hybrid DFT (HSE06) gives SrHfO₃ [R3̄c] a calculated direct band gap of 5.79 eV, a calculated E_gap with SO coupling of 5.70 eV and a calculated minimum vertical band gap in the presence of SOC of 5.70 eV. Experimentally, SrHfO3 (Pnma) has a band gap of 6.1 eV (film, spectroscopic ellipsometry). Experimentally, SrHfO3 (cubic perovskite, Pm-3m) has a band gap of 6.1 eV.
hybrid DFT (HSE06) gives NaSr₂AcF₈ [Pmmm] a calculated direct band gap of 7.88 eV, a calculated E_gap with SO coupling of 7.86 eV and a calculated minimum vertical band gap in the presence of SOC of 7.89 eV.
hybrid DFT (HSE06) predicts that La5MgIr3O16 [P-1] has a calculated direct band gap of 1.19 eV.
hybrid DFT (HSE06) gives CrVO4-type FePO₄ a calculated direct band gap of 3.39 eV.
GW (G0W0@r2SCAN) gives RbTl(SO₄)₂ [R32] a calculated direct band gap of 5.04 eV, a Z factor at the valence band edge of 0.76, a quasiparticle renormalization factor Z at the CBM of 0.82, a calculated E_gap with SO coupling of 5.01 eV and a calculated minimum vertical band gap in the presence of SOC of 5.04 eV.
hybrid DFT (HSE06) gives Pu₂Br₃F₂ [C2/m] a calculated direct band gap of 0.36 eV.
hybrid DFT (HSE06) predicts that IrICl₂ [P1̄] has a calculated direct band gap of 2.72 eV, a calculated E_gap with SO coupling of 2.57 eV and a calculated minimum vertical band gap in the presence of SOC of 2.65 eV.
hybrid DFT (HSE06) gives PbMnPaO₆ [C2] a calculated direct band gap of 2.86 eV and a calculated E_gap with SO coupling of 2.77 eV.